First-principles data

beryllium telluride (P4₂/mnm, No. 136), uniaxial strain ε = +1% along [110] | r2SCAN+D4 | lowest optical-branch frequency at the BZ center (negative for an imaginary mode): 22.80 1/cm | direction-averaged optical dielectric constant: 6.545 | long-wavelength index of refraction (isotropic average): 2.558 [measured: unstrained BeTe (F-43m): electronic permittivity 6.9, refractive index 2.65 (at 589 nm)]
AlSc₂In₃N₆ (P3m1, No. 156) | GGA-PBEsol | lowest optical-branch frequency at the BZ center (negative for an imaginary mode): 70.84 1/cm | direction-averaged optical dielectric constant: 8.907 | Tr(κL)/3 at 300 K: 6.117 W/mK | lattice contribution to the thermal conductivity normal to the c axis at 300 K: 6.940 W/mK | average lattice thermal conductivity of the isotopically pure crystal at 300 K: 6.121 W/mK | long-wavelength index of refraction (isotropic average): 2.985